## F$_4$MnV (Cmmm)
DFT (PBE) results
largest site-resolved magnetic moment: 4.18 μB
μ$_{0M}$: 0.30 T
FM stabilisation energy against the most favourable competing order: -38.4 meV per magnetic atom

## Li$_2$NiO$_8$W$_2$ (P-1), +2% biaxial strain in (010), no Poisson relaxation
mBJ results
largest atomic spin magnetic moment: 1.830 μB
experiment: unstrained Li2NiO8W2 (triclinic, P-1): ordered moment 1.8 μB (for Ni, 1.5 K, neutron powder diffraction)

## AlAu$_2$Cu (I-4m2)
SevenNet-l3i5 (machine-learned potential) results
remark: without LO-TO splitting
highest Γ-point phonon frequency: 173 cm-1

## Br$_2$NbReS$_2$ (Imm2)
r²SCAN+rVV10 results
ρ: 6.65 g/cm³
energy above the lowest-energy combination of other phases: 78 meV atom⁻¹
atomization energy per atom: 4.87 eV atom⁻¹

## tetragonal thallium monosulfide (I4/mcm)
r2SCAN meta-GGA results
optical dielectric constant calculated with r2SCAN: 8.29

## CaN$_2$Sn (R-3m)
r2SCAN meta-GGA results
ρ: 5.94 g/cm³
energy above the lowest-energy combination of other phases: -85 meV atom⁻¹
atomization energy per atom: 4.33 eV atom⁻¹

## NaBiSe2 (Fdd2)
HSE06 hybrid DFT results
calculated minimum direct band gap: 1.47 eV

## FeScO2(OH)2 (Fdd2)
r²SCAN+U results
maximum altermagnetic splitting ΔE$_{max}$: 0.31 eV
average AM spin splitting: 0.067 eV
energy gain of the most stable altermagnetic configuration over the lowest non-altermagnetic one: 49.5 meV per magnetic atom

## karrooite (magnesium dititanate), (001) slab, thickness t = 5.1 Å
WC results
surface EA: 3.47 eV

## Ta2CN (P-6m2), 3 + 3 superlattice
DFT (PBE) results
ρ: 14.28 g/cm³
mean distance to the closest neighbouring atom: 2.234 Å
a: 3.004 Å
cell parameter along the c axis: 17.31 Å
average distance between N and its 6 nearest neighbours: 2.260 Å
average distance between C and its 6 nearest neighbours: 2.252 Å

## ZrTaC2 (P4/mmm)
r2SCAN meta-GGA results
V/N: 12.0 Å3/atom

## CdRb$_2$Se$_4$Ti (Fddd)
HSE06 hybrid DFT results
calculated minimum direct band gap: 3.05 eV